When V2Te9 (space group C2/c) is calculated with r2SCAN+rVV10, the 1D u_rms(V) at 298 K is 0.117 angstrom and the 1D u_rms(Te) at 298 K is 0.142 angstrom.
We ran HSE06+D3 on Sb2S2Se (space group R-3m) and found that its theoretical smallest direct gap is 1.036 eV, its Voigt–Reuss–Hill shear modulus is 16.90 GPa, its Young's modulus (Voigt–Reuss–Hill average) is 42.29 GPa, its c11 is 90.79 GPa, its c12 is 30.00 GPa and its c13 is 11.25 GPa. As measured, Sb2S2Se (alloy, Pnma) has a band gap of 1.42 eV (film, optical transmission).
We ran HSE06 with r2SCAN's spin-orbit shift on GeH on BiTeBr (remark: unreliable, as it has next to no gap) and found that its theoretical band gap of the top layer is 1.95 eV.
We ran r2SCAN+U on NiCoIr2O6 (space group Pmn21) and found that its density is 9.71 g cm⁻³, its energy relative to competing phases is 49 meV per atom and its Fermi-level density of states is 0.28 per eV per atom.
We ran PET-OMat-S (machine-learned potential) on the (010) facet of SrHN (space group Pnma, no. 62) (9.7 Å slab) and found that its surface energy σ is 0.7 J/m^2.
When Ag2O3 (silver oxide) (space group Fdd2, no. 43) (for T = 600 K) is calculated with r2SCAN, the median speed of heat-carrying phonons along the lowest-κ direction is 1.5 km s⁻¹ and the κ-weighted median phonon lifetime for transport along the least conductive direction is 14 ps.
We ran r2SCAN+rVV10 with HSE06 band edges on a Rb2HgO2(001)/ScNiBi(100) junction and found that its ΔEv (film relative to the substrate) is -1.79 eV and its ΔEc (film relative to the substrate) is 1.40 eV.
We ran r2SCAN on ordered NaSe0.5S0.5 (space group P63mc, no. 186) and found that its CBM effective mass is 0.42 m0.
When CaIr2GaSi (space group P4/nmm) is calculated with r2SCAN, the interband ε2 at 3 eV is 12 and the interband ε2 at 5 eV is 5.7.
We ran HSE06 on RbC4O3N2H4Cl (space group P21/c, no. 14) and found that its theoretical smallest direct gap is 4.87 eV.
When thortveitite-type In2Ge2O7 (space group C2/m, no. 12) is calculated with r2SCAN+rVV10, the formation energy from the elements is -1.9 eV atom⁻¹.
We ran r2SCAN+rVV10 on ordered Sb2Se0.75S2.25 (space group P-1, no. 2) and found that its 1D u_rms(Sb) at 0 K is 0.044 angstrom, its 1D u_rms(Se) at 0 K is 0.045 angstrom and its 1D u_rms(S) at 0 K is 0.056 angstrom.
We ran PBEsol on InAlP2 (space group P3m1) (at 4 GPa) and found that its lowest optical phonon frequency at Γ (imaginary shown as negative) is 62.48 cm⁻¹, its average κL at 300 K is 31.36 W/(m K), its phonon thermal conductivity perpendicular to the c-axis at 300 K is 34.95 W/(m K), its κL,c(300 K) is 24.20 W/(m K) and its κl,avg (300 K, no isotope scattering) is 31.45 W/(m K).
When AgCdAsS4 (space group I-4, no. 82) is calculated with PBEsol, the εs is 10.
When Y3AgC (yttrium silver carbide) (space group Pm-3m, no. 221) is calculated with r2SCAN, the nearest-neighbour Y–C distance is 2.45 angstrom and the nearest-neighbour Y–Ag distance is 3.46 angstrom.
When TiPt2Au intermetallic (space group Pmmn, no. 59) is calculated with r2SCAN, the plasma frequency is 4.40 eV, the root-mean-square Fermi velocity is 5.50 ×10⁵ m/s, the interconnect figure of merit ρλ is 14.7 ×10⁻¹⁶ Ω m², the lowest free-carrier plasma energy is 3.07 eV, the largest intraband plasma frequency is 5.23 eV and the ρ0λ along the best axis is 10.8 ×10⁻¹⁶ Ω m².